rutile VO2 [P42/mnm] by DFT-HSE06 → maximum absolute local magnetic moment on V (atomic-sphere integration) 0.83 Bohr magnetons
CoS2 [Pnnm] by DFT-r2SCAN → net magnetization 0.27 T, spin polarization ratio at the Fermi level 100 %; vs experimental value: CoS2 (cubic pyrite, Pa-3): saturation moment per atom 0.3167 μB (single crystal, 2 K, SQUID magnetometry)
CH10AlFN2O6P2 [Cmcm, no. 63], F-site vacancy (V_F) by DFT-HSE06 (remark: further charges may be stable) → (+/0) charge transition level above the VBM 5.51 eV, (+/0) charge transition level below the CBM 1.83 eV, (0/-) charge transition level above the VBM 5.91 eV, (0/-) charge transition level below the CBM 1.43 eV
scheelite-type BaMoO4 [I41/a], Co substituting for Mo, 1 in 4 by PBEsol+DMFT → largest local d moment surviving at long times in the paramagnet 0.727 Bohr magnetons, largest instantaneous d-shell magnetic moment 1.637 Bohr magnetons
CaMg2BiAs [P3m1], at 600 K by r²SCAN+rVV10 → median mean free path of heat-carrying phonons 22 nm, median v_g of heat-carrying phonons 2.1 km/s, median heat-carrier lifetime 11 ps
Ba6SbS2Cl3 [C2/m] by r²SCAN+rVV10 → unscreened Drude ħω_p 3.03 eV, lowest of the three principal unscreened plasma energies 2.93 eV, lowest plasmon energy ħω_pl 1.46 eV, width of the transparent region above the plasmon frequency 0.62 eV, solar absorptivity of the opaque material 67 %, light transmittance τ_v of a 10 nm layer 82 %
Gd3YO6 [R-3] by HSE06, on the structure from r²SCAN → ε_∞ 3.69
CrP2O6 [C2/c, no. 15] by DFT-HSE06 → maximum absolute local magnetic moment on Cr (atomic-sphere integration) 3.07 Bohr magnetons
Rh-In-Ga compound RhInGa [Pnma, no. 62] by DFT-r2SCAN → interband ε_2 at 0.5 eV 33, interband ε_2 at 0.75 eV 21, interband ε_2 at 1 eV 21, interband ε_2 at 1.25 eV 19, interband ε_2 at 1.5 eV 18, interband ε_2 at 2 eV 18
KLi2AsSe4 [I-42m] by r²SCAN+rVV10 → electron effective mass m* 0.52 m0
strontium nickel aluminum silicide SrNi2AlSi [P4/nmm, no. 129] by DFT-r2SCAN → shear modulus of elasticity 31 GPa, modulus of elasticity 73 GPa
Hf2CBi2 [R-3m, no. 166] by r²SCAN+rVV10 → volume-normalised absorption cross-section of a small spherical particle in water over 400–700 nm 14 μm²/μm³, volume-normalised absorption cross-section of a small spherical particle in water over 700–1350 nm 4.9 μm²/μm³
ZnTe(110) (F-43m)/CuInS2(101) (I-42d) heterointerface by r²SCAN+rVV10 with HSE06 band edges → valence band offset E_v(ZnTe) − E_v(CuInS2) 0.262 eV, conduction band offset E_c(ZnTe) − E_c(CuInS2) 1.11 eV
Ba2Zn2B6O13 [P-1] by DFT-r2SCAN → first-neighbor distance r(B–O) 1.35 Å, first-neighbor distance r(Zn–O) 1.93 Å, first-neighbor distance r(Ba–O) 2.72 Å
Fe-Ni-Rh-Ga compound Fe6NiRh4Ga [P2/m, no. 10], double counting: fixed, bands: pbesol, kelvin: 600 by PBEsol+DMFT at 600 K with a fixed double counting, paramagnetic → DMFT gap in the paramagnetic phase 0.0 eV, largest long-lived local moment of the paramagnet along a single axis from dynamical mean-field theory 2.75 Bohr magnetons, maximum root-mean-square z component of the instantaneous local moment in DMFT 2.93 Bohr magnetons
Ca3ZnIn3Ge2 [P-62m] by DFT-r2SCAN → interband ε_2 at 3 eV 15, interband ε_2 at 5 eV 4.6
antiferrodistortive STO(101) slab, top layer a half-occupied layer of SrO3, then Ti, SrO3 and Ti, from the bulk band edges by DFT-r2SCAN → surface IP 6.2 eV; vs experimental value: SrTiO3 (cubic perovskite, Pm-3m): surface ionisation energy 7.5 eV ((001) face, photoelectron spectroscopy)
Cu3AsSe2S2 [Fmm2] by DFT-r2SCAN → per-atom electron population of the occupied Cu(3d) states 9.7, band center ε_3d − E_F of occupied Cu states -2.42 eV, per-atom electron population of the occupied As(4s) states 1.6, band center ε_4s − E_F of occupied As states -12.69 eV, per-atom electron population of the occupied As(4p) states 2.8, per-atom electron population of the occupied Se(4p) states 4.6
K2Mo2O3(O2)4·4H2O [P-1] by DFT-r2SCAN → avg. Bader charge (K) 0.90 e, avg. Bader charge (Mo) 2.76 e, avg. Bader charge (O) -0.82 e, avg. Bader charge (H) 0.63 e
Hf-Nb-Mo compound HfNb2Mo3 [P4/mmm, no. 123] by DFT-r2SCAN → dip position in the reflection spectrum 490 nm, reflectance at the dip 50 %
C32H32N2O2 [P-1, no. 2] by r²SCAN+rVV10 → electron effective mass along b 0.40 m0, effective mass of electrons at an angle of 8° to the crystallographic c axis 22 m0
yttrium beryllium oxide Y2BeO4 [Pnma, no. 62] by DFT-HSE06 → a-axis lattice thermal conductivity at 300 K (BTE, HSE06) 3.58 W/m-K, lattice thermal conductivity along the b axis at 300 K from the Boltzmann transport equation with HSE06 5.24 W/m-K, lattice part of the thermal conductivity parallel to c at 300 K (Boltzmann transport theory, HSE06 hybrid DFT) 3.64 W/m-K, phonon mean-free-path at a normalised accumulated thermal conductivity of 0.5 at 300 K (Peierls–Boltzmann equation, HSE06) 28.0 nm, isotopically pure mean κ_L at 300 K (HSE06, BTE) 4.16 W/m-K, fraction of the scattering of heat-carrying phonons arising from four-phonon (4ph) processes in an HSE06 Boltzmann transport calculation at 300 K 13.8 %
interface of InxGa1−xP (x = 0.8125) with In0.5625Ga0.4375As0.875P0.125 on InP(001) by HSE06 + SOC → conduction band offset E_c(In0.5625Ga0.4375As0.875P0.125) − E_c(In0.8125Ga0.1875P) -0.326 eV, valence band offset E_v(In0.8125Ga0.1875P) − E_v(In0.5625Ga0.4375As0.875P0.125) -0.335 eV, calculated band gap E_g of In0.8125Ga0.1875P 1.368 eV, calculated band gap E_g of In0.5625Ga0.4375As0.875P0.125 0.707 eV
lanthanum gallium nickel oxide La2GaNiO6 [R-3, no. 148] by HISS → largest on-site spin moment 1.282 Bohr magnetons